Computed values

NiCo₆Fe (#38) by r2SCAN with spin–orbit coupling => μ₀M_spin 1.92 T
ZnMgO₂ (#164), P = 20 GPa by PBEsol => average volume per atom 8.7 Å^3/atom
SnFeLaSrO₆ (#7) by r2SCAN+U => largest site-resolved magnetic moment 4.01 μB, magnetisation μ0M 0.00 T, energy by which FM order is favored over the best competing order -25 meV per magnetic atom
UAgRbSe₃ (#63) by HSE06 => high-frequency dielectric constant 5.89, optical refractive index 2.43, optical anisotropy Δn 0.517, R (below Eg) 0.173, optical polarizability 25.2 Å³ per formula unit
Mg₄Ca₃Ba (#123) by r²SCAN => shear modulus 12.8 GPa, E 32.2 GPa, Poisson ratio 0.26, density ρ 2.17 g cm⁻³, bulk modulus 22.6 GPa, universal anisotropy 2.9
cubic perovskite strontium metasilicate, erbium substitutional on strontium (Er_Sr), with 25% erbium by MGGAC (remark: doubtful) => total magnetization of the cell 2.498 μB, largest local spin magnetic moment μ_spin 2.437 μB
a-Ta₁₇.₄Ba₆.₄La₅.₇Ge₄O₆₆.₅ by r2SCAN+rVV10 (remark: a learned potential made the glass) => vibrational specific heat (harmonic, T = 100 K) 0.148 J g⁻¹ K⁻¹, vibrational specific heat (harmonic, T = 150 K) 0.207 J g⁻¹ K⁻¹, vibrational specific heat (harmonic, T = 200 K) 0.251 J g⁻¹ K⁻¹, vibrational specific heat (harmonic, T = 250 K) 0.284 J g⁻¹ K⁻¹, vibrational specific heat (harmonic, T = 300 K) 0.308 J g⁻¹ K⁻¹, vibrational specific heat (harmonic, T = 400 K) 0.341 J g⁻¹ K⁻¹
CaNi4B (P6/mmm) by r2SCAN+SOC => density of states N(E) averaged over approximately EF ± 0.4 eV 0.894 states/eV per atom
calcium peroxide (#71) by r²SCAN => per-axis rms displacement of Ca atoms from equilibrium at 0 K 0.047 Å, per-axis rms displacement of O atoms from equilibrium at 0 K 0.062 Å
GaSiPS (#156) by r2SCAN+rVV10 => average on-site force constant of Ga 180 N/m, average on-site force constant of Si 233 N/m, average on-site force constant of P 191 N/m, average on-site force constant of S 157 N/m
AlSrSiN₃ (#4), free carriers (electrons) by r2SCAN with spin–orbit coupling => maximum PF/τ at 300 K 20 ×10¹⁰ W/(m K² s), maximum PF/τ at 600 K 42 ×10¹⁰ W/(m K² s), maximum PF/τ at 900 K 63 ×10¹⁰ W/(m K² s)
AlGaHgS₄ (#82) by r2SCAN with spin–orbit coupling => SO split-off energy 0.051 eV, valence-band spin splitting 0.00 meV, linear spin-splitting coefficient for holes 0.10 eV Å, conduction-band spin splitting 0.00 meV
BaCaAu2Sb2 (P-3m1) by HSE06 => calculated band gap including spin-orbit coupling 0.00 eV
SnIn₅Mg₆ (#71) by r²SCAN => 5p-projected electron count per Sn site in the occupied bands 3.3, normalized first moment of the occupied Sn 5p projected density of states about EF -3.05 eV
Ga₆InAs₇ (#146), carbon substitutional on arsenic (C_As) (site 2 of 3), on 1 of 14 sublattice sites by PBEsol => calculated width of the largest electronic gap close to EF 0.391 eV, calculated E_LUMO − E_HOMO 0.000 eV
CaNiAs2O7 (P21/c) by HSE06 => size of the largest magnetic moment inside any nickel atomic sphere 1.71 μB
aluminum thiophosphate (#112) by r2SCAN+rVV10 => cv at 298 K 0.659 J g⁻¹ K⁻¹
Zn₂Rh₃Sc (#164) by r²SCAN => shear modulus 71.8 GPa, E 190 GPa, Poisson ratio 0.32, density ρ 9.42 g cm⁻³, bulk modulus 177 GPa, universal anisotropy 0.33
In₃Ga₂P₃Bi₂ (#160), in the In₃Ga₂P₃Sb₂ lattice by PBEsol+D3(BJ) => density of states N(E) averaged over approximately EF ± 0.2 eV 0.150 states/eV per atom
ZrSSe (#10), free-standing 2D crystal, N = 2 layers by rVV10 => cleaving energy 0.40 J/m2
TaZn₂N₃ (#36) by r²SCAN => cv at 298 K 0.320 J g⁻¹ K⁻¹
barium aluminate (#40), +2% (001) biaxial strain by DD-RSH-CAM => calculated lowest direct bandgap 7.724 eV [lab value: BaAl2O4 (P63): optical gap = 6.5 eV (roughly, at 10 K, by ultraviolet excitation spectroscopy, on a powder)]
cubic Si(110)/cubic SiGe(110) heterointerface by r2SCAN+rVV10 with HSE06 band edges (remark: not checked against measurements) => ΔEv (Si relative to SiGe) -0.48 eV, ΔEc (Si relative to SiGe) -0.38 eV [lab value: the interface of Si with Si0.5Ge0.5: valence band offset = 240 meV (Si0.5Ge0.5's edge is the higher, film, strained, on Si0.75Ge0.25 buffer, error 60 meV, in situ x-ray photoemission), conduction band offset = 60 meV (in size, film, 298 K, superlattice layers thicker than critical thickness, approximate, I-V transport)]
Y3InO6 (R-3) by r²SCAN => shear modulus 62 GPa, E 163 GPa